## SnO (tetragonal, PbO type, P4/nmm, Z = 2, X-ray powder diffraction)
Lab-measured results
conventional cell volume: 69.87 Å³, or 17.47 Å³ per atom

## Au6Hg5 (hexagonal, P63/mcm, 22 atoms per cell, in equilibrium with Hg, Guinier X-ray diffraction)
Lab-measured results
conventional cell volume: 429.9 Å³, or 19.54 Å³ per atom

## BaMo2P2O12 (P21/c, 34 atoms per cell, diffraction)
Lab-measured results
conventional cell volume: 451.7 Å³, or 13.28 Å³ per atom

## Cs2Cr4O13 (P21/c, 76 atoms per cell, 293 K, diffraction)
Lab-measured results
conventional cell volume: 1368 Å³, or 18.00 Å³ per atom

## Ba (α, bcc, Im-3m, 2 atoms per cell, 298 K)
Lab-measured results
conventional cell volume: 126.7 Å³, or 63.36 Å³ per atom

## Zr3Cu4Si2 (P-62m, 9 atoms per cell, diffraction)
Lab-measured results
conventional cell volume: 139.9 Å³, or 15.55 Å³ per atom

## MoC (γ′, hexagonal, P63/mmc, 8 atoms per cell, x-ray diffraction)
Lab-measured results
conventional cell volume: 81.67 Å³, or 10.21 Å³ per atom

## Sr3Ir2O7 (tetragonal, I4/mmm, 24 atoms per cell, earlier tetragonal refinement)
Lab-measured results
conventional cell volume: 316.9 Å³, or 13.20 Å³ per atom